We ran r2SCAN+rVV10 on C13H11N3O2Os in P-1 and found that its cohesive energy with spin-orbit coupling is 5.26 eV/atom. We ran DFT (r2SCAN) on Cu1 F6 K1 Sr1 in P312 and found that its volume is 15.9 Å³ per atom. We ran DFT (r2SCAN) on Br1 Cl3 La4 O4 in P4mm and found that its mean electron mass is 0.91 electron masses. We ran DFT (r2SCAN) on Nd4 O7 Se3 Si2 in I41/amd and found that its distance to the next valence band is 0.13 eV. When Bi1 Ge1 K1 S4 in P21/c is calculated with hybrid DFT (HSE06), the theoretical least direct gap is 2.70 eV, the theoretical band gap with spin-orbit coupling is 2.16 eV and the theoretical least direct gap with spin-orbit coupling is 2.30 eV. When the (101) surface of YTiSi in P4/nmm (ending in Si over Ti) is calculated with DFT (r2SCAN), the work function is 4.50 eV. We ran r2SCAN+rVV10 on Bi1 O1 S1 in I4/mmm and found that its electron mass (in the ab plane) is 0.24 m_e and its electron mass (along c) is 1.6 m_e. We ran DFT (r2SCAN) on Ag2 Al1 Zn1 in P2/m and found that its permittivity at 633 nm (ε1) is -18 and its permittivity at 633 nm (ε2) is 21. We ran DD-RSH-CAM on C4H20Cl6Ir2O6 in P-1 (at 2 GPa) and found that its theoretical smallest direct gap is 6.119 eV. We ran DFT (r2SCAN) on sevenfold CoSi2(001)/Si(001) interface with C substituted for Si (sheet concentration of 1.69×10¹⁴ atoms/cm²) (remark: another sort of site lies lower; the contact is strongly strained; an idealized interface; this method failed its lab check) and found that its energy relative to the main interface site (in place of Co, in the first atomic layer of CoSi2) is -0.23 eV, its energy relative to the main interface site (in place of Co, in the interior of CoSi2) is 0.59 eV and its energy relative to the main interface site (in place of Si, in the interior of CoSi2) is 2.21 eV. Measurements on Li2SrTa2O7 (I4/mmm) find a band gap of 3.9 eV (powder, diffuse reflectance). Measurements on Li2SrTa2O7 (Cmcm) find an optical gap of 3.9 eV (roughly, at an unstated temperature, by diffuse reflectance, on a powder). We ran GW (G0W0 from r2SCAN) on Ruddlesden–Popper Li2SrTa2O7 in I4/mmm and found that its theoretical least direct gap is 4.78 eV, its quasiparticle weight at valence top is 0.76, its quasiparticle weight at conduction bottom is 0.82, its theoretical band gap with spin-orbit coupling is 4.24 eV and its theoretical least direct gap with spin-orbit coupling is 4.72 eV. We ran DFT (r2SCAN) on Hf6PdGa2 in P-62m and found that its mean Bader basin volume (Hf) is 18.1 Å³, its mean Bader basin volume (Pd) is 23.8 Å³ and its mean Bader basin volume (Ga) is 22.9 Å³. When Al2SnSe4 in Cccm is calculated with r2SCAN+rVV10 shifted to the HSE06 gap, the theoretical onset above band gap is 0.32 eV, the onset of direct absorption at 10 per μm is 2.81 eV, the direct absorption at 589 nm is 0.00 per μm and the efficiency of an ideal solar cell 0.5 μm thick by direct absorption is 8.6 %. We ran hybrid DFT (HSE06) on a carbon dopant on an oxygen site in CdSO4·H2O in P21/c (at (0.11, 0.74, 0.61) on a 4e lattice site) and found that its transition level above valence band (+2/+1) is 2.06 eV, its transition level below conduction band (+2/+1) is 3.56 eV, its transition level above valence band (+1/0) is 2.66 eV, its transition level below conduction band (+1/0) is 2.96 eV, its transition level above valence band (0/-1) is 3.82 eV and its transition level below conduction band (0/-1) is 1.80 eV. We ran DFT (r2SCAN) on S5 Sc7 Sn1 in Cmcm and found that its shear modulus is 46.9 GPa, its Young's modulus is 121 GPa, its Poisson ratio is 0.29, its density is 3.96 g/cm³, its hydrostatic bulk modulus is 96.7 GPa and its universal anisotropy index is 0.61. When Ag4 Ca3 Si4 in Immm is calculated with DFT (r2SCAN), the unscreened plasma energy of free electrons is 4.38 eV, the least unscreened plasma energy over polarisations is 4.19 eV, the lowest plasmon is 12.78 eV, the plasmonic quality −ε1/ε2 at 633 nm is 0.19, the sunlight absorbed by an opaque piece is 45 % and the daylight through a 10 nm film is 46 %.